Crystal; Symmetry; Case; Theory; Calculated minimum direct band gap [eV]; expt.
monoclinic Sr2SiGeO6; P21, monoclinic; -; evGW@r²SCAN; 7.595; -
AgBGeS4; I-4; -; HSE06; 3.319; -
β-silicon carbide; -; +1% biaxial strain parallel to (110); GFN1-xTB (tight binding); 3.731; unstrained SiC (cubic, F-43m): smallest direct gap = 6.0 eV (300 K)
monoclinic strontium aluminate (SrAl2O4); C2, monoclinic; -0.75% biaxial strain parallel to (010); HSE06; 6.088; unstrained SrAl2O4 (P21): optical gap = 6.5 eV (onset of fundamental absorption in VUV spectra)